DFT results

[DFT-HSE06] MgPtAs (F-43m, #216): density of states within about 0.4 eV of the Fermi level = 0.378 states/eV per atom
[DFT-r2SCAN] Mo3Si contact on Si(111), with segregated Hf: interface energy = 0.81 J/m²
[r²SCAN+rVV10] C15H13N3O4 (P2_1, #4): electron mass (along b) = 2.2 m_e, electron mass (along a) = 13 m_e
[DFT-r2SCAN] Nb2MnFe (Fm-3m, #225): mean Bader basin volume (Nb) = 14.4 Å³, mean Bader basin volume (Mn) = 14.5 Å³, mean Bader basin volume (Fe) = 14.1 Å³
[DFT-PBEsol] In2Ga3Al3N8 (P3m1): calculated band gap = 0.97 eV
[DFT-r2SCAN] Ba2NiAuN (P4/mmm, #123): states at the Fermi level per eV per atom of its element (Ba 5d) = 0.43, states at the Fermi level per eV per atom of its element (Ni 3d) = 0.57, states at the Fermi level per eV per atom of its element (Au 5d) = 0.024, states at the Fermi level per eV per atom of its element (N 2p) = 0.28
[HSE06 + spin-orbit coupling] orthorhombic antiperovskite Ca3GeO (Pnma, #62), electrons as charge carriers: highest power factor over relaxation time (600 K) = 13 ×10¹⁰ W/(m K² s), highest power factor over relaxation time (900 K) = 22 ×10¹⁰ W/(m K² s)
[DFT-r2SCAN] Mg2HfZr7Zn2 (I4mm), +2% uniaxial strain along [001]: lowest optical phonon at the zone centre (negative if imaginary) = 74.63 cm⁻¹
[DFT-r2SCAN] yttrium scandate (P6_3cm, #185): mean Bader basin volume (Y) = 12.2 Å³, mean Bader basin volume (Sc) = 9.2 Å³, mean Bader basin volume (O) = 15.1 Å³
[DFT-r2SCAN] Ta5Nb2 (I4/mmm): nearest neighbours (Nb–Nb) = 2.85 Å, nearest neighbours (Ta–Nb) = 2.86 Å, nearest neighbours (Ta–Ta) = 2.86 Å
[DFT-HSE06] manganese phosphorus trisulfide (P2_1/c, #14): calculated least direct gap = 3.40 eV; vs experiment: MnPS3 (C2/m): optical gap 2.94 eV (with localised transitions between d levels at lower energies, at 5 K)
[DFT-r2SCAN] Zr2Se (Pnnm, #58), T/K = 600: median free path (heat carriers) = 13 nm, median speed (heat carriers) = 2.4 km/s, median lifetime (heat carriers) = 5.9 ps
[DFT-HSE06] Zn2V4O9 (P-1): calculated least direct gap = 0.70 eV
[r²SCAN+rVV10] Ba2LuSbO6 (Fm-3m): volume = 14.6 Å³/atom
[PBEsol+DMFT] YPd6Sb (P4/mmm, #123), -1.2% strain applied along the [001] axis: largest lasting moment of a d shell in the paramagnet = 0.019 μB, largest instantaneous moment of a d shell = 0.681 μB, mass enhancement of the quasiparticles = 1.025
[r²SCAN+rVV10] RhNb2O7 (P2_1/c, #14) (remark: the magnetic order is undecided): largest atomic moment = 0.41 μB, magnetisation = 0.09 T, size of the spin polarisation at Fermi level = 17 %, lead of parallel spins over the best other order = 0.0 meV per magnetic atom
[r²SCAN+U] Cu2V3W(PO4)6 (P1, #1): sizes of spin moments (with spin-orbit coupling, W) = 0.39 μB, net spin moment (with spin-orbit coupling) = 4.98 μB per formula unit
[DFT-r2SCAN] ordered Ba0.25Ca0.75Al2 (P3m1, #156): interband ε2 (0.5 eV) = 97, interband ε2 (0.75 eV) = 64, interband ε2 (1 eV) = 39, interband ε2 (1.25 eV) = 29, interband ε2 (1.5 eV) = 21, interband ε2 (2 eV) = 17
[DFT-r2SCAN] SrCu4Al4 (I4/m, #87): mean Bader basin volume (Sr) = 21.3 Å³, mean Bader basin volume (Cu) = 24.4 Å³, mean Bader basin volume (Al) = 10.1 Å³
[r²SCAN+rVV10] trigonal SiO2(01-11)/Bi12SiO20(100) stack: shortest distance across = 1.62 Å
[DFT-PBEsol] SrAg2Ga (R-3m, #166), under uniaxial strain of +1.6% in the [1-100] direction, other dimensions fixed: density of states within about 0.2 eV of the Fermi level = 0.493 states/eV per atom, mean Fermi velocity = 6.823 10⁵ m/s, uniaxial stress, positive in tension = 1.695 GPa
[r²SCAN+rVV10] C4H10BClN2O (P-1, #2): mean Bader charge (C) = 0.35 e, mean Bader charge (H) = -0.01 e, mean Bader charge (B) = 1.98 e, mean Bader charge (O) = -0.73 e, mean Bader charge (N) = -1.11 e, mean Bader charge (Cl) = -0.31 e
[r²SCAN with HSE06 band edges] BaMg3TiN4 (Cm), Al on Ti's site (remark: further charges may be stable): unpaired electrons (charge 0) = 1, unpaired electrons (charge -1) = 0.00
[DFT-r2SCAN] zinc oxide, (10-10) in-plane biaxial strain of -1.2%: lowest optical phonon at the zone centre (negative if imaginary) = 90.04 cm⁻¹